Nb (110) on top of PtCoO2 (0001), lattice match 3 by r2SCAN+rVV10 -> work of separation 6.91 J/m², shortest distance across 2.50 Å, contact potential -0.646 eV
C6H4S4 [P-1], at 1 GPa by rVV10 (remark: without LO-TO splitting) -> highest zone-center phonon frequency 3151 cm⁻¹
Ag3Hg2In3Te8 [P-4], electrons by HSE06 + SOC -> highest power factor over relaxation time (with a coefficient of at least 100 microvolt per K, 300 K) 0.86 ×10¹⁰ W/(m K² s), highest power factor over relaxation time (with a coefficient of at least 100 microvolt per K, 600 K) 2.4 ×10¹⁰ W/(m K² s), highest power factor over relaxation time (with a coefficient of at least 100 microvolt per K, 900 K) 5.9 ×10¹⁰ W/(m K² s)
B2 ScAu by MACE-MPA-0 (a learned potential that was trained on PBE), at its own relaxed structure and not DFT's -> formation energy -0.80 eV per atom [measured: formation enthalpy = -152 kJ/mol]
Ba12Sr4MnTi15O48 [Cm] by r2SCANh -> volume 12.7 Å³ per atom
stannite Cu2HgGeS4 [I-42m] by r2SCAN (remark: signs depend on the cell's orientation) -> piezoelectric stress coefficient (e14) -0.50 C/m², piezoelectric stress coefficient (e36) -0.13 C/m²
Sn2SeS [Pmn21] by HSE06 + SOC -> undoped Seebeck coefficient (a, 900 K) 38 μV/K, undoped Seebeck coefficient (b, 600 K) -968 μV/K, undoped Seebeck coefficient (b, 900 K) -739 μV/K, undoped Seebeck coefficient (c, 600 K) -240 μV/K, undoped Seebeck coefficient (c, 900 K) -195 μV/K
low quartz (SiO2), C-for-Si substitution neighboring Na at an interstitial site by HSE06 (remark: C_Si–Na_i can rearrange into a lower defect) -> binding energy (positive if they attract) (Fermi level at the valence band's top) -0.45 eV, binding energy (positive if they attract) (Fermi level at mid-gap) 0.26 eV, binding energy (positive if they attract) (between neutral defects) 1.89 eV